Compound & Space group & Case & experiment & Method & Remark & Result \\
\hline
ZrPtZn2 & F-43m & - & - & DFT (r2SCAN) & - & interband ε2 (3 eV) 14; interband ε2 (5 eV) 13 \\
Pd2SbTe & P-6m2 & - & - & DFT (r2SCAN) & - & shear modulus 28.7 GPa; Young's modulus 79.0 GPa; Poisson ratio 0.38; density 9.03 g/cm³; hydrostatic bulk modulus 109 GPa; universal anisotropy index 0.26 \\
Fe2Co3 & I4/mmm & - & - & DFT-PBEsol & - & resistivity at 300 K 2 μΩ cm \\
Y2ZnO4 & C2/m & - & - & DFT (r2SCAN) & - & strongest infrared line 340 cm-1; strongest infrared line's intensity 781 km/mol; total infrared intensity 4947 km/mol; highest polar longitudinal frequency 753 cm-1 \\
Ba2LaPdO6 & Fm-3m & - & - & DFT (r2SCAN) & - & absorption of a small sphere in water (400 to 700 nm) 1.4 μm²/μm³; absorption of a small sphere in water (700 to 1350 nm) 3.2 μm²/μm³ \\
ZnBe2Te3 & P6_1 & - & - & r²SCAN+rVV10 & - & bulk modulus 57 GPa \\
HfSn2PtSe8 & Cm & 2D sheet, 1-layer slab & - & r²SCAN+D3(BJ) & - & surface electron affinity 4.9 eV \\
Zn4SeTe3 & I-42m & - & - & DFT (r2SCAN) & - & static permittivity 10 \\
SrPd2B2C & I4/mmm & - & - & DFT (r2SCAN) & - & mean Bader basin volume (Sr) 16.2 Å³; mean Bader basin volume (Pd) 17.5 Å³; mean Bader basin volume (B) 6.1 Å³; mean Bader basin volume (C) 17.0 Å³ \\
Pb2Bi2S5 & P-3m1 & - & - & r²SCAN+rVV10 shifted to the HSE06 gap & - & refractive index at long wavelengths 3.63; electronic permittivity 13.2; refractive index at 589 nm 4.40; birefringence at long wavelengths 0.123; birefringence at 589 nm 0.141; onset of direct absorption at 1 per μm 1.57 eV \\
Pt2Ge3 & Pnma & electrons & - & r²SCAN + spin-orbit coupling & The undoped crystal's own electrons and holes change the coefficient by 10 μV/K or more up to 10²¹ per cm³ at 300 K, up to 10²¹ at 600 K and up to 10²¹ at 900 K, and the second set's often at heavier doping and lower temperature too. Those values hang on the overlap, and on giving electrons and holes the same relaxation time & Seebeck coefficient at 900 K (doping 1e+18 per cm³) -5 μV/K; Seebeck coefficient at 900 K (doping 1e+19 per cm³) -5 μV/K; Seebeck coefficient at 900 K (doping 1e+20 per cm³) -5 μV/K; Seebeck coefficient at 900 K (doping 1e+21 per cm³) -4 μV/K \\
Cs3Cr2Cl9 & P63/mmc & - & - & r²SCAN+U+rVV10 shifted to the HSE06 gap & - & refractive index at long wavelengths 1.79; electronic permittivity 3.19; refractive index at 589 nm 1.82; birefringence at long wavelengths 0.018; birefringence at 589 nm 0.022; Abbe number 29 \\
Na2ZnSiO4 & Pna21 & - & - & DFT (r2SCAN) & - & largest Pockels coefficient 1.28 pm/V; largest n3r 5.41 pm/V; largest n3r over the permittivity along the field 0.63 pm/V \\
Ta54F & P4/mmm & spin-unpolarized & - & DFT (r2SCAN) & - & density 16.52 g/cm³; cohesive energy 7.86 eV/atom; states at Fermi level 1.113 per eV per atom \\
Hf3Si2 & P4/mbm & (101) surface, 6.4 Å film & - & GAM & doubtful: it includes the strain energy of another functional's geometry & surface energy 3.0 J/m² \\
layered perovskite strontium orthotitanate & - & - & volume = 13.58 Å³/atom (diffraction) & PET-OMat-S (machine-learned potential) & - & volume 14 Å³ per atom \\
SrNiIO6 & C2 & - & - & DFT (r2SCAN) & - & volume 13 Å³ per atom \\
YNiRu2B & P4/mmm & - & - & DFT (r2SCAN) & - & net moment 0.1 μB per atom \\
beryllium silicate & I-42d & temperature: 300 & - & DFT (r2SCAN) & - & lattice thermal conductivity in its best direction at 300 K by the Boltzmann equation in r2SCAN 85.60 W/(m K); mean lattice thermal conductivity with one isotope of each element at 300 K by the Boltzmann equation in r2SCAN 86.25 W/(m K); share of the heat-carrying phonons' scattering that is by four-phonon collisions at 300 K by the Boltzmann equation in r2SCAN 2.0 %; free path beyond which half of the heat is carried at 300 K by the Boltzmann equation in r2SCAN 124.7 nm; lattice thermal conductivity along a at 300 K by the Boltzmann equation in r2SCAN 85.60 W/(m K); lattice thermal conductivity along b at 300 K by the Boltzmann equation in r2SCAN 85.60 W/(m K) \\
L12 TaCo3 & Pm-3m & Pt substituting for Ta, 1 in 8 & - & DFT-PBEsol & doubtful: the cell isn't fully relaxed & substitution energy 2.3 eV \\
NiWO4 (120) [P2/c]/CrSBr (001) [Pmmn] junction & - & - & - & r²SCAN+rVV10 & - & work of separation 0.29 J/m²; shortest distance across 3.12 Å; interface dipole 0.53 eV \\
B1 zinc oxide & - & -0.5% [111] uniaxial strain & unstrained ZnO (hexagonal): band gap = 3.2 eV (300 K, direct) & hybrid DFT (HSE06) & - & theoretical band gap 2.7 eV \\
Lu2OSeF2 & R-3m & -2% equibiaxial strain in (11-20) & - & DFT (r2SCAN) & - & volume 14 Å³ per atom \\
Ca2LaNi8Pt & R-3m & - & - & DFT (r2SCAN) & - & mean Bader charge (Ca) 1.30 e; mean Bader charge (La) 1.42 e; mean Bader charge (Ni) -0.34 e; mean Bader charge (Pt) -1.30 e \\